Computed values

Formula & Space group & System & Method & Remark & c-axis phonon thermal conductivity κph at T = 300 K [W/m·K] & experimental value \\
\hline
rhombohedral WS₂ & - & under uniaxial strain of -1.2% in the [11̄00] direction & r2SCAN+D3(BJ) & doubtful: the differences between the cells may be largely numerical noise or rounding & 3.172 & unstrained WS2 (P63/mmc): thermal conductivity 2.9 W/(m K) (along c, 295 K, frequency-domain thermoreflectance) \\
1T-HfS2 & P-3m1 & +3% shear strain between [1-100] and [11-20] & rVV10 & doubtful & 3.069 & - \\